MAX-phase V₂GaC(0001)/trigonal PtSe₂(0001) interface | r2SCAN+rVV10 | work of separation W_sep 2.50 J/m2 | shortest interatomic distance across the interface 2.37 Å | contact potential difference 0.03 eV
Y₃Si₂O₆Cl₅ [#12] | DFT-r2SCAN | principal EFG component V_zz at the Si site 3.75 ×10²¹ V/m² | EFG asymmetry parameter η at the Si site 0.62
gadolinium disulfide [#14] | r2SCAN+rVV10 | calculated density 5.99 g/cm³ | formation energy with respect to competing phases 1 meV atom⁻¹ | cohesive energy per atom 5.51 eV per atom; vs measured: GdS2 (phase not stated): density = 5.98 g/cm³ (x-ray)
TaMo₂Ga [#123] | DFT-r2SCAN | ΔH_f -0.1 eV per atom
Cu₆FeO₈ [#225] | r2SCAN+U | total magnetic moment per atom 0.3 μB/atom
Ti in place of Ni at the interface of NiSi(001) on Si(001), 1.12×10¹⁴ per cm² | DFT-r2SCAN (remark: the contact is strongly strained; an idealized interface; this method failed its lab check) | E_rel of an interstitial in bulk Si vs. the main interface site 3.02 eV | energy relative to the main interface site (Ni site, third atomic layer of NiSi) 0.00 eV | impurity energy on the Ni sublattice in the fourth atomic plane of NiSi, referenced to the principal interfacial site 0.51 eV | substitutional impurity energy on the nickel site in the bulk region of NiSi, referenced to the principal interface site 1.86 eV
C4H3IN2 [Pnma] | ωB97X (remark: doubtful: the cells may differ in a second way, such as a distortion that only some of them made, so their differences needn't come from the stated change) | computed lowest direct band-gap energy E_dir 8.748 eV
La₂Ni₂Rh [#71] | DFT-r2SCAN | cell volume per atom 20 Å3/atom
Cs₂Dy₂US₆ [#12] | r2SCAN+rVV10 | ΔH_f -2.1 eV per atom
Sr(ClO4)2·9H2O [Cmcm] | r2SCAN+rVV10 | distance to the convex hull 16 meV atom⁻¹ | cohesive energy per atom 3.50 eV per atom | calculated density 2.19 g/cm³
Ba₃SiO [#74], electrons | HSE06 with spin–orbit coupling | maximum power factor per unit relaxation time (PF/τ) at 300 K 4.6 ×10¹⁰ W/(m K² s) | maximum power factor per unit relaxation time (PF/τ) at 600 K 14 ×10¹⁰ W/(m K² s) | maximum power factor per unit relaxation time (PF/τ) at 900 K 29 ×10¹⁰ W/(m K² s)
Mn₃Bi [#63] | DFT-r2SCAN | ΔH_f 0.0 eV per atom
MgPt₅Sb [#123] | DFT-r2SCAN | principal EFG component V_zz at the Mg site -0.16 ×10²¹ V/m² | EFG asymmetry parameter η at the Mg site 0.00 | Mg quadrupolar coupling constant C_Q (absolute value) 0.775 MHz | position of the highest-frequency peak in the magnesium NQR spectrum 0.232 MHz | principal EFG component V_zz at the Sb site -1.15 ×10²¹ V/m² | EFG asymmetry parameter η at the Sb site 0.00
Ir₂ZrSn [#194] | DFT-r2SCAN | total DOS at the Fermi energy calculated with SOC 0.56 per eV per atom
ScAsSe [#62] | DFT-r2SCAN | Pugh's ductility index (B/G) 1.65 | longitudinal sound velocity 5.24 km/s | shear-wave speed c_s 3.03 km/s | average sound velocity 3.37 km/s | Debye temperature θ_D 371 K | minimum lattice contribution to the thermal conductivity 0.86 W/m-K
ordered GaTe₀.₅Se₀.₅ [#156] | sX-LDA | computed electronic band gap 0.9 eV; vs measured: GaTe0.5Se0.5 (alloy, monoclinic, C2/m): band gap = 1.8 eV (nanostructure, photoluminescence)
SrCuInS3 [P21/m], holes | r2SCAN with spin–orbit coupling (remark: The undoped crystal's own electrons and holes change the coefficient by 10 μV/K or more up to 10¹⁸ per cm³ at 900 K, and the second set's often at heavier doping and lower temperature too. Those values hang on the gap, and on giving electrons and holes the same relaxation time. r2SCAN usually makes a gap too narrow. HSE06 gives these bands a gap of 1.67 eV) | S (600 K, doping 1e+18 cm⁻³) 679 μV K⁻¹ | S (600 K, doping 1e+19 cm⁻³) 481 μV K⁻¹ | S (600 K, doping 1e+20 cm⁻³) 281 μV K⁻¹ | S (600 K, doping 1e+21 cm⁻³) 65 μV K⁻¹
LaMg₂Al₂ [#139] | DFT-r2SCAN | ρ × λ (worst axis) 28.9 ×10⁻¹⁶ Ω m²
beta-tantalum oxynitride | DFT-r2SCAN | effective LO phonon energy ħω_LO 86 meV
Ir₄NiAu [#123] | MACE-MPA-0 (machine-learned potential) | c44 73.56 GPa | Poisson's ratio (Hill) 0.338 | longitudinal wave velocity of the polycrystalline aggregate 4.482 km/s | polycrystalline transverse sound velocity 2.219 km/s | Debye characteristic temperature from elastic data 303.8 K
ferroferric oxide [#74] | r2SCAN+U | Fe 3d orbital occupancy per atom 5.9 | mean energy of the filled iron 3d states measured from the valence band edge -5.89 eV | O 2p orbital occupancy per atom 5.2 | mean energy of the filled oxygen 2p states measured from the valence band edge -4.65 eV
VRhIr₂ [#40] | DFT-r2SCAN | CIE 1976 lightness 86 | CIE a* 0.00 | b* value -2 | chroma in the CIE L*a*b* colour space 2
Ni₅Ag₃ [#65] | DFT-r2SCAN | cell volume per atom 13 Å3/atom
CdIrF₆ [#148] | SCAN+rVV10 | D(E) averaged from about 0.2 eV below to about 0.2 eV above E_F 0.599 states/eV per atom | spin polarisation in the vicinity of the Fermi level -99.90 % | maximum local spin moment 0.721 μ_B